Computed values

Within r²SCAN, YTe (space group P63/mmc) is found to have a density ρ of 6.05 g/cc, an energy above the lowest-energy combination of other phases of 16 meV/atom, a cohesive energy (E_coh) of 4.73 eV atom⁻¹ and an electronic DOS g(EF) of 0.62 per eV per atom.

trigonal Li2SiF6 (space group P312) was studied in r²SCAN, where its position of the strongest Raman peak above 50 cm⁻¹ equals 653 1/cm, its scattering efficiency S of the strongest band at Raman shifts above 50 cm⁻¹ equals 16.6 10⁻⁹ per cm and steradian, its Raman efficiency summed over all non-longitudinal modes above 50 cm⁻¹ equals 22.2 10⁻⁹ per cm and steradian, its integrated intensity of the strongest Raman peak relative to the total above 50 cm⁻¹ (LO modes excluded) equals 75 % and its highest Γ-point phonon frequency without LO–TO splitting equals 721 1/cm.

Within r2SCAN+rVV10, trigonal Hg3Cd3Sb2Br6 (space group P-3m1) is found to have a lattice thermal conductivity along the least conductive direction at 300 K (BTE, r2SCAN) of 0.62 W/mK, a coherence fraction κC/(κP + κC) at 300 K in vdW-corrected r2SCAN of 15 %, a mean fractional phonon linewidth ⟨Γ/ω⟩ at T = 300 K from vdW-corrected r²SCAN of 4.1 %, a lattice thermal conductivity anisotropy ratio κ_max/κ_min at 300 K (BTE, r2SCAN) of 1.46, a κ-weighted median phonon MFP (r2SCAN, BTE, 300 K) of 17.1 nm and an average LTC at 300 K excluding isotope scattering, from r2SCAN Boltzmann transport calculations of 0.81 W/mK.

cubic VMnRu2 (space group Fm-3m) was studied in r²SCAN, where its max. atomic moment equals 3.56 μ_B, its μ0M equals 0.88 T, its magnitude of the spin polarisation of the Fermi-level density of states equals 84 % and its E(lowest non-FM order) − E(FM) equals 20 meV per magnetic atom.

Within PBE, L12 ScGa3 (space group Pm-3m) (on the lattice of ScAl3) is found to have an average DOS within approximately ±0.2 eV of the Fermi level of 0.419 states/eV per atom and a Fermi-surface average of vF of 6.951 10⁵ m/s.

Within PBEsol, epsilon-ZrH2 (space group I4/mmm) is found to have an atomic volume of 8.9 Å3/atom. When it is measured, the volume is 9.25 Å³/atom (diffraction).

Ti3AlC4 (space group Immm) was studied in r²SCAN, where its B0 equals 236 GPa.

Within r2SCAN+rVV10, trigonal GaSi2Se (space group P-3m1) is found to have a net magnetization of 0.00 μ_B/atom.